When ordered Ge$_{0.5}$Si$_{0.5}$O$_{2}$ (P2$_{1}$/c, #14) (+0.75% [001] uniaxial strain) is calculated with HSE06@PBE, the theoretical lowest direct band-gap energy E$_{dir}$ is 5.061 eV.
We ran DFT (LDA) on a nanosheet of Pt1 S2 Se2 Sn1 (Pm, #6) (2-layer stack) and found that its theoretical lowest direct band-gap energy E$_{dir}$ is 1.034 eV.
When a (11$\bar{2}$0)-oriented ordered Sn$_{0.5}$Ge$_{0.5}$ surface (P6$_{3}$mc, #186) (H-capped slab of thickness 8.6 Å) is calculated with PBE+D3(BJ), the theoretical lowest direct band-gap energy E$_{dir}$ is 1.153 eV.
When a nanosheet of ordered Sn$_{0.5}$Ge$_{0.5}$SSe (P2/m, #10) (1 monolayer) is calculated with HSE03, the theoretical lowest direct band-gap energy E$_{dir}$ is 0.892 eV.
When zincblende Si$_{0.5}$Ge$_{0.5}$ (ε$_{biax}$ = -1% in the (001) plane) is calculated with DFT-HSE06, the theoretical lowest direct band-gap energy E$_{dir}$ is 2.733 eV.
We ran MS2 on Ca3BN3 (P4/mmm) and found that its theoretical lowest direct band-gap energy E$_{dir}$ is 0.488 eV.
We ran DFT-PBEsol on antifluorite Na2Se (Fm-3m) and found that its theoretical lowest direct band-gap energy E$_{dir}$ is 1.987 eV.
When F5 Nb1 (I4/m, #87) (keeping the BiF$_{5}$ lattice) is calculated with HSE06@PBE, the theoretical lowest direct band-gap energy E$_{dir}$ is 7.162 eV.
We ran B3LYP on zincblende BeSe (-1.2% [110] uniaxial strain) and found that its theoretical lowest direct band-gap energy E$_{dir}$ is 6.043 eV. In experiments on unstrained BeSe (zincblende, F-43m), the smallest direct gap is 5.5 eV (direct gap at zone centre).
When ordered TiPtGe$_{0.5}$Si$_{0.5}$ (R3m, #160) is calculated with DFT-PBEsol, the theoretical lowest direct band-gap energy E$_{dir}$ is 1.197 eV.
We ran HSE06@PBE on NaCl-type KBr and found that its theoretical lowest direct band-gap energy E$_{dir}$ is 5.586 eV. Experimentally, it has a band gap of 7.5 eV (rock-salt, approximate).
When Al2 As1 In1 P2 (I$\bar{4}$m2, #119) (keeping the GaAl$_{2}$P$_{2}$As lattice) is calculated with HSE06@PBE, the theoretical lowest direct band-gap energy E$_{dir}$ is 2.419 eV.
When Mg2 Si1 (Fm$\bar{3}$m, #225) is calculated with HSE06+D3(BJ), the theoretical lowest direct band-gap energy E$_{dir}$ is 2.580 eV. As measured, it has a smallest direct gap of 2.17 eV.
When Au3 I1 P1 Rb1 (P3m1, #156) (shear strain of +3% between the [11$\bar{2}$0] and [0001] directions) is calculated with DFT-HSE06, the theoretical lowest direct band-gap energy E$_{dir}$ is 1.055 eV.
When ordered Ga$_{0.75}$Al$_{0.25}$P (P$\bar{4}$m2, #115) is calculated with PBE0, the theoretical lowest direct band-gap energy E$_{dir}$ is 2.969 eV.
We ran GW (G0W0@PBE) on Li3 Sb1 (Fm$\bar{3}$m, #225) and found that its theoretical lowest direct band-gap energy E$_{dir}$ is 3.260 eV. In experiments on Li3 Sb1 (Fm-3m), the smallest direct gap is 3.1 eV (film, optical).
We ran HSE06@PBE on ordered MgSn$_{0.5}$Si$_{0.5}$N$_{2}$ (I$\bar{4}$, #82) (ε$_{biax}$ = +1% in the (001) plane) and found that its theoretical lowest direct band-gap energy E$_{dir}$ is 3.673 eV.
We ran DFT-PBEsol on the (010) surface of In2GaAl2P5 (Cm) (6.0 Å film) and found that its theoretical lowest direct band-gap energy E$_{dir}$ is 0.743 eV.
When InAl3N4 (P3m1) is calculated with HSE06@PBE, the theoretical lowest direct band-gap energy E$_{dir}$ is 2.334 eV.
We ran DFT-PBEsol on SnSi3 (P-4m2) (+1.5% biaxial strain in the (001) plane, other dimensions held) and found that its theoretical lowest direct band-gap energy E$_{dir}$ is 0.396 eV.
When a nanosheet of I2 Pb1 (bilayer, one layer rotated by 180°, I directly above I) is calculated with HSE03, the theoretical lowest direct band-gap energy E$_{dir}$ is 3.190 eV.
When BiSbTe3 (R3m) is calculated with GW (G0W0@PBE), the theoretical lowest direct band-gap energy E$_{dir}$ is 0.531 eV.
We ran DFT-HSE06 on InYAl2N4 (P3m1) and found that its theoretical lowest direct band-gap energy E$_{dir}$ is 2.470 eV.
We ran DFT (LDA) on Cd2 Se3 Zn1 (I$\bar{4}$m2, #119) and found that its theoretical lowest direct band-gap energy E$_{dir}$ is 0.582 eV. In the lab, Cd2 Se3 Zn1 (alloy, P63mc) shows a band gap of 1.99 eV (295 K, photoluminescence).